First-principles data

r2SCAN+rVV10 shifted to the HSE06 gap gives C15H9Br2NO3 [P-1, No. 2] a computed excess of the optical onset over the energy gap of 0.05 eV, a photon energy at which the direct absorption coefficient reaches 10 μm⁻¹ of 2.57 eV, an optical absorption coefficient for vertical transitions at a wavelength of 589 nm of 0.00 per μm and an ideal solar cell efficiency for a 0.5 μm thick absorber with direct absorption only of 10.4 %. DFT-r2SCAN gives ErGeRu [Pnma, No. 62] a rigidity modulus of 52.7 GPa, a Young's modulus (Y) of 140 GPa, a Poisson's ratio of 0.33, a density of 10.4 g/cc, a bulk modulus B of 138 GPa and a universal anisotropic index of 0.34. DFT-r2SCAN gives O5Pb3Ti [P21, No. 4] a self-trapped electron level depth of 1.03 eV, an EST (electron) of 0.02 eV and an electron self-trapping energy at a metal or metalloid site of 0.02 eV. DFT-r2SCAN predicts that LaO6RuSb [P312, No. 149] has a valence-band hole effective mass within the ab plane of 2.4 m_0. DFT-HSE06 predicts that LaNa2S4Y [P2/m, No. 10] has a ⟨d⟩ from the S site to its 6 NNs of 2.890 Å. DFT-r2SCAN gives NbV6Mo5 [Cmmm] a ρλ product along the least favorable axis of 7.80 ×10⁻¹⁶ Ω m². DFT-r2SCAN predicts that Mo3W [R-3m, No. 166] has a DOS(EF) (with SOC) of 0.50 per eV per atom. DFT-HSE06 predicts that Ca4Se5Zn [R3m, No. 160] has a computed minimum direct band gap of 2.51 eV and a computed electronic band gap Eg with SOC included of 2.38 eV. HSE06 + spin-orbit coupling predicts that hole carriers in BaFScSe2 [P4/mmm, No. 123] has a highest power factor normalised by the relaxation time at 300 K with a Seebeck coefficient of magnitude no less than 100 microvolts per K of 3.7 ×10¹⁰ W/(m K² s) and a highest power factor normalised by the relaxation time at 600 K with a Seebeck coefficient of magnitude no less than 100 microvolts per K of 17 ×10¹⁰ W/(m K² s). r2SCAN and r2SCAN+rVV10 predicts that HgMgTe2 [R3m, No. 160] has a highest polar longitudinal optical phonon frequency of 271 cm^-1. DFT-r2SCAN predicts that La2Ru2Zn15 [R-3m] has a nearest-neighbour Zn–Zn distance of 2.54 Å, a nearest-neighbour Ru–Ru distance of 2.58 Å and a distance between the nearest lanthanum and ruthenium atoms of 3.08 Å. DFT-r2SCAN gives Ge2PdTb [Immm, No. 71] a formation energy per atom of -0.81 eV atom⁻¹. r2SCAN+rVV10 predicts that Se2Sn3Te [Immm, No. 71] has a distance between the nearest tin and selenium atoms of 2.99 Å and a distance between the nearest tin and tellurium atoms of 3.06 Å. r2SCAN+rVV10 gives In3Se8Sn3 [R-3m, No. 166] an ε2^inter(0.5 eV) of 3.1, an ε2^inter(0.75 eV) of 0.69, an ε2^inter(1 eV) of 2.5, an ε2^inter(1.25 eV) of 3.7, an ε2^inter(1.5 eV) of 4.9 and an ε2^inter(2 eV) of 5.3. DFT-r2SCAN predicts that hexagonal diamond elemental silicon has a coefficient of thermal expansion (CTE) in the a direction at 300 K of 2.7 ppm/°C, an axial thermal expansivity (1/b)(db/dT) at 300 K of 2.7 ppm/°C and a c-axis CTE at 300 K of 2.9 ppm/°C. Experimentally, Si (diamond cubic, Fd-3m) has a linear thermal expansion coefficient of 2.6 10⁻⁶/K (300 K). Experimentally, Si (diamond, Fd-3m) has a linear thermal expansion coefficient of 2.56 10⁻⁶/K. DFT-HSE06 predicts that CoF6Pa [R-3, No. 148] has a computed minimum direct band gap of 3.82 eV. HISS gives GaInN2 [R3m, No. 160] a computed Eg of 2.03 eV. Experimentally, In0.5Ga0.5N (alloy, wurtzite, P63mc) has a band gap of 1.75 eV (film, 295 K, optical absorption). r2SCAN+U and HSE06 gives F5OV2 [P1, No. 1] a highest polar longitudinal optical phonon frequency of 866 cm^-1. DFT-r2SCAN gives VRuB2 [Pmc21] a bulk modulus K of 280 GPa. r2SCAN+rVV10 gives FrKNaBi [P-3m1] a zz component of the Na electric-field-gradient tensor in its principal axis system of 1.66 ×10²¹ V/m², a Na quadrupolar asymmetry parameter ηQ of 0.00, a magnitude of CQ(Na) of 4.17 MHz, a position of the highest-frequency peak in the sodium NQR spectrum of 2.09 MHz, a zz component of the Bi electric-field-gradient tensor in its principal axis system of 0.23 ×10²¹ V/m² and a Bi quadrupolar asymmetry parameter ηQ of 0.00. r2SCAN+rVV10 predicts that a-La0.83Hf0.17O1.585 (remark: a learned potential made the glass; this method failed its lab check; its conductivities tend to be low) has a thermal conductivity (Allen-Feldman, 300 K) of 0.763 W/(m K) and a thermal diffusivity α at 300 K of 0.350 mm²/s. DFT-r2SCAN gives CaCuS3Y [Pnma, No. 62] a ΔE_hull of 31 meV/atom, a crystal binding energy relative to isolated atoms of 5.03 eV atom⁻¹ and a density of 4.03 g/cc. DFT-HSE06 gives a hydrogen interstitial adjacent to a vacant hafnium site in o-hafnium(IV) oxide [Pca21, No. 29] a trap level Et − Ev (1-/3-) of 1.70 eV and a trap depth Ec − Et (1-/3-) of 4.39 eV. DFT-r2SCAN gives Cu3La [R-3m, No. 166] a total magnetic moment per atom of 0.00 μB per atom.